DFT results

According to DFT-r2SCAN, yttrium platinum antimonide [No. 216] has a mean on-site force constant Φii of Y of 155 N/m, a mean on-site force constant Φii of Pt of 105 N/m and a mean on-site force constant Φii of Sb of 131 N/m. At the r2SCAN+rVV10 level, AgGa5Se8 [P-42m] (at 300 K) shows a wavenumber below which vibrational modes carry 50% of the heat current of 35 cm-1 and a wavenumber below which vibrational modes carry 90% of the heat current of 86 cm-1. According to r2SCAN+U, Co-1212 (Sr2YCu2CoO7) has a principal component of the electric field gradient at the copper site of -6.73 ×10²¹ V/m², a η of the EFG at Cu of 0.03, a magnitude of e²qQ/h at the Cu site of 35.8 MHz, a highest nuclear quadrupole resonance frequency of copper of 17.9 MHz, a principal component of the electric field gradient at the cobalt site of -8.09 ×10²¹ V/m² and a η of the EFG at Co of 0.58. At the r2SCAN+U, at 300 K with vibrations level, samarium vanadate [No. 14] shows a r2SCAN+U volume at 300 K including vibrational effects of 13.08 Å³ per atom. In the lab, SmVO4 (I41/amd) shows a volume of 13.89 Å³/atom (diffraction).